Simulation summary

* amorphous B50Y29Mg12Ti9 oxide: r2SCAN+rVV10 (remark: a learned potential made the glass) mass density 3.576 g/cm^3, Young's modulus 82.593 GPa, mean coordination of the cations 4.708, mean bond length 1.937 Å, formation energy -3.103 eV per atom
* UH8C14O6 in C2/m, (100) surface, ending in O over 4 H, from the bulk band edges: r2SCAN+rVV10 surface ionisation energy 6.46 eV
* NbHf2CN2 in I4mm, no. 107: WC theoretical band gap 0.00 eV
* NdNiO3 in Pnma: r2SCAN ω_p,mid/ω_p,max (principal values) 0.99, flat-surface solar absorptance 70 %, luminous transmittance in daylight (200 nm film) 0.00 %, plasmonic quality factor −ε_1/ε_2 at 555 nm 0.00, R at 555 nm 26 %, reflectance difference between polarizations at 555 nm 1 points
* Bi2MgS4 in R-3m: r2SCAN shifted to the HSE06 gap + spin-orbit coupling RI (long-wavelength limit) 3.29, ε_inf 10.8, real part of the complex refractive index at 589 nm 3.84, static electronic birefringence 0.163, 589 nm birefringence 0.184, photon energy hν at the 1 per micron onset of direct absorption 1.20 eV
* ordered Ti3In0.75Al0.25 in P4/mmm, no. 123: r2SCAN net magnetization 1.07 μ_B/atom
* TaNb3Ni2 in Fmm2: r2SCAN B_0 210 GPa
* ordered ZnTe0.2Se0.8 in I-4m2, no. 119: r2SCAN shear modulus G 29 GPa, Young's modulus 75 GPa
* Ni2AgGa2 in P4/mbm: r2SCAN volume-normalised absorption cross-section of a small spherical particle in water over 400–700 nm 16 μm²/μm³, volume-normalised absorption cross-section of a small spherical particle in water over 700–1350 nm 7.3 μm²/μm³
* Li2MnP2O7 in P21/c: r2SCAN+U V_zz at the Mn nucleus 1.22 ×10²¹ V/m², asymmetry parameter η of the Mn EFG tensor 0.78, Mn quadrupolar coupling constant C_Q (absolute value) 9.71 MHz, maximum manganese nuclear quadrupole resonance (NQR) frequency 2.66 MHz
* In5As3S2O in Pmm2: r2SCAN electron band mass 0.10 m_0
* ZnGaAlO4 in Imma, Al vacancy: r2SCAN with HSE06 band edges 300 K emission peak width (FWHM) for capture of a CBM electron by the -2 charge state 0.67 eV
* Sn3PtLa2 in Cm, no. 8: r2SCAN (remark: metallic, and in good metals electrons carry most of the heat) B/G 2.62, longitudinal sound velocity 3.59 km/s, transverse sound velocity 1.81 km/s, Debye sound velocity v_D 2.03 km/s, Debye temp. 202 K, minimum lattice thermal conductivity 0.45 W/m·K
* Sc4FeSb in C2/c: r2SCAN ρ × λ (worst axis) 67.0 ×10⁻¹⁶ Ω m², spin polarization of the current -31 %
* SnFeMg30O32 in P4/mmm, no. 123: HSE06 largest absolute integrated magnetization in any Fe atomic sphere 3.31 Bohr magnetons
* GaZnAu2Pb in P3m1, no. 156: PBEsol DOS within ~0.2 eV of E_F 0.410 states/eV per atom
* Fe3ZnGe in R-3m: r2SCAN highest spin moment in any atom-centred sphere 2.57 Bohr magnetons, relative energy of the lowest-lying non-altermagnetic spin structure (lowest altermagnet taken as zero) -284 meV per magnetic atom
* Au4Si in I-42m, no. 121, -4.5% axial strain in the [110] direction: LDA lowest optical phonon frequency at Γ (imaginary shown as negative) 28.81 cm^-1
* Sr2Ir4InSn3 in P-4m2: r2SCAN ΔE_f -0.51 eV per atom
* BaGeWO6 in P-31c, no. 163: r2SCAN energy spacing of the two uppermost valence bands 0.14 eV
* NaAu(IO3)4 in P1, Au vacancy, in equilibrium with the phases into which the crystal would decompose: r2SCAN with HSE06 band edges (remark: further charges may be stable) formation energy ΔE_f with the Fermi level at the center of the bandgap 1.75 eV
* BiNiAs in Pmn21, no. 31: r2SCAN V_zz at the Ni nucleus 0.76 ×10²¹ V/m², asymmetry parameter η of the Ni EFG tensor 0.62, Ni quadrupolar coupling constant C_Q (absolute value) 2.96 MHz, maximum nickel nuclear quadrupole resonance (NQR) frequency 1.57 MHz, V_zz at the Bi nucleus 22.8 ×10²¹ V/m², asymmetry parameter η of the Bi EFG tensor 0.54
* GaTi2N in P63/mmc, no. 194, neutral Ti vacancy (V(Ti)), titanium-rich environment: r2SCAN unrelaxed formation energy E_f 3.72 eV, ΔM_net 0.0 Bohr magnetons
* Al2O3 in Cmc21, no. 36, (001) in-plane biaxial strain of +3%, no out-of-plane cell relaxation: HSE06+BSE exciton binding energy (lowest direct state) 0.918 eV, first bright exciton energy E_X 4.721 eV, index of refraction n at a wavelength of 589 nm accounting for electron-hole attraction 1.652 [lab value: unstrained Al2O3 (R-3c): exciton binding = 0.13 eV (from a model of the critical points, by vacuum ultraviolet spectroscopy); unstrained Al2O3 (phase not stated): refractive index = 1.768 (wavelength and polarisation not clearly stated)]